{"compound": "LaNiBi", "space_group": "F4̄3m, cubic", "system": "evaluated at temperature T = 300 K", "method": "r²SCAN", "median free path (heat carriers) [nm]": 12, "median speed (heat carriers) [km/s]": 2.1, "median lifetime (heat carriers) [ps]": 6.1}
{"compound": "Ni4B3", "space_group": "C2/c", "method": "r²SCAN", "absorption of a small sphere in water (400 to 700 nm) [μm²/μm³]": 16, "absorption of a small sphere in water (700 to 1350 nm) [μm²/μm³]": 5.5}
{"compound": "73.9In₂O₃-26.1GeO₂ glass (mol%)", "method": "r²SCAN with HSE06's shift", "remark": "a learned potential made the glass", "refractive index at 633 nm": 2.086}
{"compound": "TlIn₂GaCl₆", "space_group": "R3, rhombohedral", "method": "r²SCAN + SOC", "r2SCAN gap with the coupling [eV]": 2.48}
{"compound": "GaAl₄P₂As₃ (100) surface", "space_group": "I4̄m2, tetragonal", "system": "4.0 Å thick film", "method": "HISS", "computed smallest direct gap [eV]": 3.096}
{"compound": "brownmillerite-type Sr₂In₂O₅", "method": "r²SCAN", "vibrational free energy (50 K) [meV/atom]": 50, "vibrational free energy (100 K) [meV/atom]": 48, "vibrational free energy (200 K) [meV/atom]": 34, "vibrational free energy (298 K) [meV/atom]": 12, "vibrational free energy (600 K) [meV/atom]": -95, "vibrational free energy (1000 K) [meV/atom]": -295}
{"compound": "KZn(CO3)F", "space_group": "P-6c2", "method": "r²SCAN", "bulk over shear modulus": 2.71, "longitudinal sound speed [km/s]": 5.25, "transverse sound speed [km/s]": 2.61, "mean sound speed [km/s]": 2.93, "Debye temperature [K]": 372, "minimum lattice thermal conductivity [W/(m K)]": 1.1}
{"compound": "Ag₂MgInF₇", "space_group": "Imma, orthorhombic", "system": "conduction-band electrons", "method": "HSE06 + SOC", "Seebeck coefficient at 300 K (doping 1e+18 per cm³) [μV/K]": -411, "Seebeck coefficient at 300 K (doping 1e+19 per cm³) [μV/K]": -220, "Seebeck coefficient at 300 K (doping 1e+20 per cm³) [μV/K]": -72}
{"compound": "Pb4Zr3TiO12", "space_group": "Pm", "system": "electrons", "method": "r²SCAN + SOC", "highest power factor over relaxation time (with a coefficient of at least 100 microvolt per K, 300 K) [×10¹⁰ W/(m K² s)]": 11}
{"compound": "AgBiPdF₆", "space_group": "P4₂nm, tetragonal", "method": "HSE06", "computed band gap [eV]": 3.06}
{"compound": "Mn2Co3Ge", "space_group": "P-3m1", "method": "PBEsol", "resistivity at 300 K (a) [μΩ cm]": 32, "resistivity at 300 K (c) [μΩ cm]": 29}
{"compound": "Rb₃CuSi₄", "space_group": "Pmmn, orthorhombic", "method": "r²SCAN shifted to the HSE06 gap", "refractive index at 589 nm (along a)": 3.04, "refractive index at 589 nm (along b)": 2.93, "refractive index at 589 nm (along c)": 4.29}
{"compound": "monolayer SnS on Cu(100)", "method": "r²SCAN+rVV10", "unrelaxed work of separation [J/m²]": 1.095, "spacing [Å]": 2.405, "work function of the contact [eV]": 4.614, "change of vacuum level on adding the sheet [eV]": -0.667}
{"compound": "Th2OsPt3Si4", "space_group": "P-4m2", "method": "r²SCAN", "nearest neighbours (Pt–Si) [Å]": 2.43, "nearest neighbours (Os–Si) [Å]": 2.47, "nearest neighbours (Th–Si) [Å]": 3.19}
{"compound": "Ca₂OTe", "space_group": "P4/nmm, tetragonal", "system": "conduction-band electrons", "method": "HSE06 + SOC", "highest power factor over relaxation time (300 K) [×10¹⁰ W/(m K² s)]": 3.4, "highest power factor over relaxation time (600 K) [×10¹⁰ W/(m K² s)]": 9.2, "highest power factor over relaxation time (900 K) [×10¹⁰ W/(m K² s)]": 16}
{"compound": "V₄AuGeC₂", "space_group": "P6̄m2, hexagonal", "method": "r²SCAN", "states at the Fermi level per eV per atom of its element (V 3d)": 1.01, "states at the Fermi level per eV per atom of its element (Au 5d)": 0.27, "states at the Fermi level per eV per atom of its element (Ge 4s)": 0.057, "states at the Fermi level per eV per atom of its element (Ge 4p)": 0.29, "states at the Fermi level per eV per atom of its element (C 2p)": 0.086}
{"compound": "Sc₃Ir₂Zn", "space_group": "P4/mmm, tetragonal", "method": "r²SCAN", "electrons per atom (filled shells, Sc 3d)": 2.0, "band centre from the Fermi level (filled shells, Sc 3d) [eV]": -2.57, "electrons per atom (filled shells, Ir 5d)": 8.1, "band centre from the Fermi level (filled shells, Ir 5d) [eV]": -3.11, "electrons per atom (filled shells, Zn 3d)": 9.9, "band centre from the Fermi level (filled shells, Zn 3d) [eV]": -7.35}
{"compound": "GaN/Ca₀.₈Al₀.₂O₁.₁ interface", "method": "dielectric-dependent PBE0", "remark": "a learned potential made the glass", "computed insulator gap [eV]": 5.477}
{"compound": "CdCo₃P₈O₂₄", "space_group": "C2, monoclinic", "method": "r²SCAN+U", "nearest neighbours (P–O) [Å]": 1.47, "nearest neighbours (Co–O) [Å]": 2.03, "nearest neighbours (Cd–O) [Å]": 2.18}
{"compound": "Ca₂SnO₄ (dicalcium stannate)", "space_group": "Pbam, orthorhombic", "system": "(110) face, top layer Ca, then O, from the bulk band edges", "method": "HSE06", "surface ionization energy [eV]": 5.37}
{"compound": "Cu₂B₂SeS₃", "space_group": "C2, monoclinic", "method": "HSE06", "complexity factor of the holes in HSE06": 1.4, "hole mass in HSE06, in the lightest direction [mₑ]": 0.32, "hole mass in HSE06, in the heaviest direction [mₑ]": 2.30, "least vertical distance from the holes' band to the next, near its edge, in HSE06 [eV]": 0.26, "assured complexity factor of the holes in HSE06": 1.4, "assured density-of-states mass of the holes in HSE06 [mₑ]": 0.74}
{"compound": "cubic trisodium antimonide", "method": "r²SCAN+rVV10 shifted to the HSE06 gap", "refractive index at long wavelengths": 2.92, "electronic permittivity": 8.53, "refractive index at 589 nm": 3.79, "onset of direct absorption at 1 per μm [eV]": 1.20, "computed onset above band gap [eV]": 0.05, "onset of direct absorption at 10 per μm [eV]": 2.17}
{"compound": "Ca₃Mg₅Ag", "space_group": "P6̄2m, hexagonal", "method": "r²SCAN", "absorption of a small sphere in water (400 to 700 nm) [μm²/μm³]": 30, "absorption of a small sphere in water (700 to 1350 nm) [μm²/μm³]": 3.6}
{"compound": "InSiTe₃", "space_group": "P3̄1m, trigonal", "system": "evaluated at temperature T = 300 K", "method": "r²SCAN+rVV10", "median free path (heat carriers) [nm]": 39, "median speed (heat carriers) [km/s]": 1.9, "median lifetime (heat carriers) [ps]": 18}
{"compound": "emplectite BiCuS₂", "method": "HSE06+D3", "computed band gap [eV]": 1.46, "measured": "band gap = 1.65 eV (approximate value)"}
{"compound": "SrCuZn2Al", "space_group": "Imm2", "method": "r²SCAN", "remark": "metallic, and in good metals electrons carry most of the heat", "bulk over shear modulus": 2.15, "longitudinal sound speed [km/s]": 4.37, "transverse sound speed [km/s]": 2.34, "mean sound speed [km/s]": 2.62, "Debye temperature [K]": 289, "minimum lattice thermal conductivity [W/(m K)]": 0.69}
{"compound": "Sc4Mg5Ag2", "space_group": "P2/m", "method": "r²SCAN", "mean Bader basin volume (Sc) [Å³]": 16.3, "mean Bader basin volume (Mg) [Å³]": 20.8, "mean Bader basin volume (Ag) [Å³]": 34.7}
{"compound": "tetragonal pentamolybdenum trisilicide", "method": "r²SCAN", "bulk modulus [GPa]": 256, "measured": "bulk modulus = 242 GPa (single crystal, average of single-crystal elastic constants)"}
{"compound": "ZnBeSe₂", "space_group": "I4̄2d, tetragonal", "system": "conduction-band electrons", "method": "r²SCAN + SOC", "highest power factor over relaxation time (300 K) [×10¹⁰ W/(m K² s)]": 8.2, "highest power factor over relaxation time (600 K) [×10¹⁰ W/(m K² s)]": 30, "highest power factor over relaxation time (900 K) [×10¹⁰ W/(m K² s)]": 64}
{"compound": "LaYRu4", "space_group": "R3m", "system": "99Ru Mössbauer spectrum", "method": "r²SCAN", "mean isomer shift against Ru metal [mm/s]": 0.13}
{"compound": "Ca2La3Sb3", "space_group": "P63/mcm", "method": "r²SCAN+rVV10", "sizes of spin moments (with spin-orbit coupling, La) [μB]": 0.17, "net spin moment (with spin-orbit coupling) [μB per formula unit]": 1.67}
{"compound": "Sc₃Ag₂Ga", "space_group": "P4/mmm, tetragonal", "method": "r²SCAN", "permittivity at 633 nm (ε1)": -3.7, "permittivity at 633 nm (ε2)": 13}